Calculated properties

At the r²SCAN+U+rVV10 level, K4Cr3Cl10 (I4/mmm) shows a volume of 24.9 Å³/atom.
At the r²SCAN+rVV10 level, ordered W0.5Mo0.5S2 (Pmm2) shows a volume of 19.8 Å³/atom.
According to PBEsol, HNiOCl (P63mc) has a volume of 11.9 Å³/atom.
According to HSE12s, ZrVSb (I4/mmm) has a volume of 19.1 Å³/atom.
According to r²SCAN, YIr3Sn2 (R3m) has a volume of 19.7 Å³/atom.
According to SG4, NbPdGa (P-6m2) has a volume of 15.4 Å³/atom.
According to r²SCAN, Be4SO3 (Amm2) has a volume of 8.9 Å³/atom.
According to r²SCAN, YSF (Pnma) (-3% biaxial strain in the (001) plane) has a volume of 19.5 Å³/atom. Experimentally, unstrained YSF (P63/mmc) has a volume of 19.75 Å³/atom (diffraction).
At the N12 level, BaCuO2 (barium cuprate) (Cmmm) shows a volume of 15.0 Å³/atom.
At the LDA level, Co2PtAl4 (R-3m) shows a volume of 13.1 Å³/atom.
According to HSEsol, ordered Ga0.25Al0.75Sb (P-43m) has a volume of 28.6 Å³/atom.
At the PET-OMat-S+D3(BJ) (machine-learned potential) level, ordered BBr0.5I2.5 (Pm) shows a volume of 37.1 Å³/atom.
According to r²SCAN, Sc12Mn5C15 (P-62m) has a volume of 12.8 Å³/atom.
At the vdW-DF-cx level, Ni3PtSi8 (Pm-3m) shows a volume of 14.2 Å³/atom.
At the PBEsol level, TiCo (Pm-3m) (-2% biaxial strain in the (110) plane) shows a volume of 12.5 Å³/atom.
At the r²SCAN level, Zr4RhCu (I422) shows a volume of 19.3 Å³/atom.